Calculated properties

Crystal & Space group & System & Method & Remark & Result & expt. \\
\hline
baddeleyite-type HfO$_2$ & - & $\mathrm{N_{i}}$-$\mathrm{Ti_{Hf}}$ complex & PBE0 & Ti_Hf–N_i(-3) can rearrange into a lower defect; Ti_Hf–N_i can rearrange into a lower defect & (-/3-) level relative to the valence band maximum 3.98 eV & - \\
Mg$_3$FeCr$_8$O$_{16}$ & P1 & - & r2SCAN+U shifted to the HSE06 gap & - & long-wavelength refractive index 2.07; clamped-ion dielectric permittivity ε(∞) 4.29; 589 nm refractive index 2.13; optical birefringence (λ → ∞) 0.014; optical anisotropy Δn (589 nm) 0.021; Abbe number (ν$_d$) 23 & - \\
SmHgW2O8 & P-1 & - & r2SCAN+rVV10 & 4f levels left out & theoretical minimum direct energy gap 3.25 eV & - \\
YRhZn & Pnma & - & r2SCAN & - & incompressibility 110 GPa & - \\
ScRu$_2$Si & Fm$\bar{3}$m & - & r2SCAN & - & reflection dip wavelength λ$_{dip}$ 420 nm; dip reflectance 30 % & - \\
FeAl & Imma & +1% biaxial strain in the (001) plane & MS-PBEl & doubtful: it relaxed to a cell whose proportions differ from the given one's by over 8% & average volume per atom 13.0 Å³/atom & unstrained FeAl (Pm-3m): volume 12.32 Å³/atom (diffraction) \\
Ag3Zn & I4/mmm & - & r2SCAN & - & reflectance at 450 nm 56 %; reflectance at 550 nm 93 %; reflectance at 633 nm 95 %; reflectance at 650 nm 95 % & - \\
(010) Hg$_2$Zn$_3$Se$_3$Te$_2$ surface & Cm & 6.3 Å film & HSE06 & - & theoretical smallest direct gap 2.058 eV & - \\